First-principles data

r²SCAN run on tetragonal Ca2CuGe4Zn3 (P-4m2, tetragonal) finished: average atomic basin volume of calcium from Bader analysis = 14.3 Å^3, average atomic basin volume of copper from Bader analysis = 15.9 Å^3, average atomic basin volume of zinc from Bader analysis = 16.5 Å^3, average atomic basin volume of germanium from Bader analysis = 23.1 Å^3
HSE06 run on Ag5PTe2Se4 (Amm2) finished: computed E_gap = 0.00 eV
r²SCAN run on monoclinic BBaBiO4 (C2/m, monoclinic) finished: average vibrational frequency of the barium atoms = 94 cm-1, average vibrational frequency of the bismuth atoms = 108 cm-1, average vibrational frequency of the boron atoms = 898 cm-1, average vibrational frequency of the oxygen atoms = 424 cm-1
r²SCAN run on Ga2AlAsSb2 (P2), Sn substituting for Sb (site 3 of 3), 1 in 8 finished: a-axis lattice constant = 5.959 Å, b lattice parameter = 5.980 Å, cell parameter along the c axis = 9.519 Å, average of the 4 shortest interatomic distances from the doping site = 2.608 Å, relative change in volume per atom = 0.072 %
HSE06 run on β-P2Zn, selenium replacing phosphorus, reduced coordinates (0.38, 0.57, 0.72), position 4e finished: emission linewidth at 300 K for hole capture by the 0 charge state = 0.32 eV
r²SCAN run on hexagonal Mg2Yb (P63/mmc, hexagonal) finished: RMS Fermi speed = 0.43 ×10⁶ m/s, total DOS at the Fermi level (both spins) = 0.74 per eV per atom, electron-phonon coupling parameter λep = 0.15, transport electron-phonon coupling constant = 0.15, phonon energy at 50% of the integrated transport EPC strength λtr = 16 meV, phonon energy at 50% accumulation of the 77 K electrical resistivity = 8.5 meV
r²SCAN run on TiNb6Rh2 (C2/m) finished: G = 68.8 GPa, Young's modulus of elasticity = 185 GPa, ν = 0.34, mass per unit volume = 8.90 g cm⁻³, bulk modulus = 194 GPa, universal anisotropy index (5G_V/GR + KV/KR − 6) = 0.15
r²SCAN run on orthorhombic Ag5InY6 (Cmmm, orthorhombic) (remark: metallic, and in good metals electrons carry most of the heat) finished: B/G = 2.37, P-wave velocity VP = 4.03 km/s, transverse acoustic velocity = 2.09 km/s, average sound speed v_avg = 2.34 km/s, TD = 241 K, κL,min = 0.54 W/(m·K)
r2SCAN+rVV10 run on triclinic C6H5AsN2S2 (P-1, triclinic) finished: computed E_gap = 1.50 eV
PBEsol run on tetragonal AlBa4Mg (P4/mmm, tetragonal) finished: lowest zone-centre optic mode frequency (negative when imaginary) = 28.80 cm-1
PBEsol+DMFT at 600 K with no U on the anions, paramagnetic run on orthorhombic Ni2O5P (Pnma, orthorhombic), double counting: following, bands: pbesol, kelvin: 600 finished: Eg (DMFT, paramagnetic) = 0.0 eV, largest long-lived local moment of the paramagnet along a single axis from dynamical mean-field theory = 1.54 μB, maximum root-mean-square z component of the instantaneous local moment in DMFT = 1.711 μB
PBEsol run on orthorhombic CuInS3Sr (Cmcm, orthorhombic) (remark: doubtful) finished: average high-frequency dielectric constant = 8.730, orientationally averaged refractive index in the long-wavelength limit = 2.955
r2SCAN+rVV10 shifted to the HSE06 gap run on K2LiNpSe4 (P2/m) finished: computed absorption threshold measured from the band-gap energy = 0.15 eV, photon energy hν at the 10 per micron onset of direct absorption = 1.40 eV, α_direct at λ = 589 nm = 9.4 per μm, ideal solar cell efficiency η (thickness L = 0.5 μm, direct absorption) = 27.6 %
r²SCAN run on TlAgV2O6 (C2/c) finished: energy offset between the first and second valence bands = 0.00 eV
r²SCAN run on Co5Rh (C2/m) finished: principal EFG component Vzz at the Rh site = 1.07 ×10²¹ V/m², ηQ(Rh) = 0.60
HSEsol run on orthorhombic AuCu2Pd6Sn3 (Pmmm, orthorhombic) finished: DOS within ~0.4 eV of EF = 0.337 states/eV per atom
SevenNet-l3i5 (machine-learned potential) run on hexagonal AsN2SbZr4 (P-6m2, hexagonal) (remark: doubtful: it relaxed to a cell whose proportions differ from the given one's by over 8%) finished: lowest zone-centre optic mode frequency (negative when imaginary) = 60.22 cm-1
PET-OMAD-S (machine-learned potential) run on monoclinic NaS2Sb (C2/m, monoclinic) finished: volume per atom = 22.6 Å³/atom [experiment: NaS2Sb (P-1): volume 23.95 Å³/atom (diffraction)]
r2SCAN+U run on monoclinic Ca2HfMnO6(001) surface (P21/c, monoclinic), Ca2O2-terminated, with 2 O beneath, from the bulk band edges finished: surface IP = 4.76 eV
PBEsol run on PrVOSe2 (C2/m), -1.5% biaxial strain in the (001) plane finished: longest V–X distance (X = first-shell neighbor) = 2.544 Å, perpendicular strain ε⊥ along the (001) normal = 1.107 %
r²SCAN run on trigonal GaInIrO6 (P-31c, trigonal) finished: largest local spin moment inside an integration sphere = 1.03 μB
r²SCAN run on tetragonal AlGePt6 (I-42m, tetragonal) finished: mass per unit volume = 17.6 g cm⁻³
r2SCAN with HSE06 band edges run on beta-K2CO3 (C2/c), interstitial Cu, in the growth that favours it most finished: formation energy at the VBM for charge state +1 = 0.39 eV, formation energy at the VBM for charge state 0 = 4.32 eV, formation energy at the VBM for charge state -1 = 7.87 eV
r2SCAN+rVV10 run on Cs3La2AcSe6 (C2/m) finished: average atomic basin volume of cesium from Bader analysis = 39.6 Å^3, average atomic basin volume of lanthanum from Bader analysis = 22.7 Å^3, average atomic basin volume of actinium from Bader analysis = 26.2 Å^3, average atomic basin volume of selenium from Bader analysis = 41.4 Å^3
PBEsol run on tetragonal HKRb2Te (P4/mmm, tetragonal), +3% uniaxial deformation along [100] (remark: without LO-TO splitting) finished: ω_max(Γ) = 698 cm-1
r²SCAN run on In3AlAs4 (P-4m2), neutral In interstitial, 32-atom cell finished: computed HOMO-LUMO energy gap ΔEHL = 0.000 eV
r²SCAN run on orthorhombic BeCoRe(103) surface (Imma, orthorhombic) finished: surface energy σ = 3.29 J/m^2
r²SCAN run on rhombohedral Hf2Ir3Y2 (R-3m, rhombohedral) finished: bulk elastic modulus = 119 GPa
r²SCAN run on ScAu2Al (Fm-3m) finished: mass per unit volume = 11.02 g cm⁻³, avg. NN distance rNN = 2.836 Å, a-axis lattice constant = 6.549 Å, ⟨dNN⟩ (Sc site, 8-fold coordination) = 2.836 Å [experiment: a = 6.53 Å]
r²SCAN run on monoclinic Au3Ga3Pd (C2/m, monoclinic) finished: DOS at the Fermi level = 0.24 per eV per atom
r2SCAN+rVV10 run on monoclinic C6H16N4O6 (P21/c, monoclinic) finished: number of 2p electrons per carbon atom in filled states = 3.0, occupied C 2p band centre relative to the VBM = -4.81 eV, number of 1s electrons per hydrogen atom in filled states = 0.6, occupied H 1s band centre relative to the VBM = -5.54 eV, number of 2p electrons per oxygen atom in filled states = 4.5, occupied O 2p band centre relative to the VBM = -2.90 eV
r²SCAN run on orthorhombic Al5InTi6 (Immm, orthorhombic) finished: maximum ρλ over the transport axes = 23.4 ×10⁻¹⁶ Ω m²